{"formula": "Bi5Ir3Mo12O48", "sg": "P1", "case": "(001) surface, on: cation", "xc": "r2SCAN", "adsorption energy of H2O on a metal or metalloid ion [eV]": -1.67, "adsorption energy of NH3 on a metal or metalloid ion [eV]": -2.58, "adsorption energy of H2O on a metal or metalloid ion less that of NH3 [eV]": 0.91}
{"formula": "GaGeBi2", "sg": "P3", "xc": "r2SCAN+rVV10", "formation energy [eV per atom]": 0.1}
{"formula": "NaBH4", "sg": "Pnma", "xc": "r2SCAN", "rms displacement at 298 K (H, a) [Å]": 0.217, "rms displacement at 298 K (H, b) [Å]": 0.228, "rms displacement at 298 K (H, c) [Å]": 0.226}
{"formula": "LaSbO", "sg": "I4/mmm", "xc": "r2SCAN", "plasma frequency [eV]": 5.09, "rms Fermi velocity [×10⁵ m/s]": 11.2, "resistivity times mean free path [×10⁻¹⁶ Ω m²]": 24.9, "lowest plasma frequency [eV]": 0.83, "highest plasma frequency [eV]": 6.21, "resistivity times mean free path along best axis [×10⁻¹⁶ Ω m²]": 17.1}
{"formula": "NaPbB5O9", "sg": "P21/c", "xc": "r2SCAN", "electron mass (along b) [m_e]": 1.2, "electron mass (at 2° from c) [m_e]": 1.7, "electron mass (at 2° from the normal to the bc plane) [m_e]": 18}
{"formula": "Na2MnSiO4", "sg": "Pc", "xc": "r2SCAN+U", "highest phonon frequency [cm-1]": 978, "highest longitudinal phonon frequency at gamma [cm-1]": 975, "mean phonon frequency [cm-1]": 381, "Debye temperature of the mean phonon frequency [K]": 730, "widest phonon gap [cm-1]": 264, "zero point energy [meV/atom]": 70.8}
{"formula": "Rb2NaAlAs2", "sg": "Ibam", "xc": "r2SCAN+rVV10", "remark": "without LO-TO splitting", "highest zone-center phonon frequency [cm⁻¹]": 329}
{"formula": "Nb3SiTe6", "sg": "Pnma", "xc": "r2SCAN+rVV10", "plasma frequency [eV]": 1.18, "rms Fermi velocity [×10⁵ m/s]": 2.02, "resistivity times mean free path [×10⁻¹⁶ Ω m²]": 76.7, "lowest plasma frequency [eV]": 1.02, "highest plasma frequency [eV]": 1.44, "resistivity times mean free path along best axis [×10⁻¹⁶ Ω m²]": 50.3, "lab value": "plasma energy 1.18 eV (along a, at 300 K, by infrared spectroscopy, on a single crystal)"}